Simulation summary

We ran r2SCAN+U shifted to the HSE06 gap on Tl2CoGeO6 (R3) and found that its ordinary refractive index at 589 nm is 2.63 and its c-axis refractive index at 589 nm is 2.45.

We ran r2SCAN+U shifted to the HSE06 gap on monoclinic NaSr3MoO6 (C2/c, No. 15) and found that its refractive index (589 nm, 45° from c) is 1.71, its refractive index along the b axis at 589 nm is 1.90 and its refractive index for 589 nm light polarised at an angle of 44° to the a-axis is 2.03.

When rhombohedral COS (R3m, No. 160) is calculated with r2SCAN+rVV10 shifted to the HSE06 gap, the ordinary refractive index at 589 nm is 1.52 and the c-axis refractive index at 589 nm is 2.26. In experiments on COS (R3m), the refractive index is 1.574 (film, at 670 nm, 50 K, two-angle laser interferometry).

When monoclinic Rb3AgF6 (P21/c, No. 14) is calculated with r2SCAN shifted to the HSE06 gap, the refractive index (589 nm, 61° from c) is 1.61, the refractive index for 589 nm light polarised at an angle of 26° to the a-axis is 1.61 and the refractive index along the b axis at 589 nm is 1.62.